Computed values

formula	space group	system	functional	result	experimental value
NbCo2Al3	P4/mmm	-	mBEEF	ΔHf -0.58 eV per atom	-
CuIn5Se8	P-42m	-	r²SCAN+rVV10	CBM effective mass 0.13 m_0	-
Al4SiC4	P6_3mc	-	DFT (r2SCAN)	bulk modulus B0 163 GPa	bulk modulus = 182 GPa (powder, 295 K, energy-dispersive synchrotron X-ray diffraction to 6 GPa)
NbNO	I4_1md	-	r²SCAN+rVV10	ΔHf -1.94 eV per atom	-
SrV0.5Ru0.5O3	Pm-3m	random alloy	r²SCAN+U	E_mix -17.4 meV/atom; solid-solution interaction parameter W -0.348 eV per shared site; total spin moment per atom 0.25 μ_B/atom; crystal density 5.96 g/cm^3; relative volume deviation from Vegard's law 0.1 %	-
Ca2AgSi3	Fmmm	-	DFT (r2SCAN)	average volume per atom 21.5 Å3/atom	volume = 21.55 Å³/atom (diffraction)
GaSe	C2/m	-	r²SCAN+rVV10	area-normalized exfoliation energy 15.1 meV/Å²; E_exfoliation 53 meV/atom; monolayer IP 5.79 eV; χ (monolayer) 3.42 eV	-
C5H9NO2PbS	P2_1	-	r²SCAN+rVV10	modulus of rigidity 10.4 GPa; E-modulus 26.7 GPa; Poisson's ratio ν 0.28; crystal density 3.20 g/cm^3; bulk modulus B 20.5 GPa; universal elastic anisotropy index 0.55	-